Computed values

| compound | symmetry | system | method | result | lab value |
|---|---|---|---|---|---|
| orthorhombic HgAg₂GeSe₄ | Pmn2₁, #31 | -1% biaxial strain in the (001) plane | r²SCAN | lattice constant a 8.160 Å; lattice constant b 7.299 Å; lattice constant c 7.054 Å; density 6.362 g/cm³; mean distance to the nearest neighbour 2.463 Å; shortest distance from Hg to its first shell of neighbours 2.641 Å | - |
| tetragonal GaIn₃Sb₄ | I4̄2m, #121 | - | r2SCAN+rVV10 | density 5.67 g/cm³; energy above competing phases 5 meV/atom; cohesive energy 2.97 eV/atom | - |
| orthorhombic Sc₄BCl₆ | Pbam, #55 | at 300 K | r²SCAN | frequency below which heat is carried in 100 nm grains (50%) 82 cm-1; frequency below which heat is carried in 100 nm grains (90%) 184 cm-1 | - |
| hexagonal Al₃ScC₃ | P6₃/mmc, #194 | - | r2SCANh | volume 12 Å³/atom | volume = 11.68 Å³/atom (diffraction) |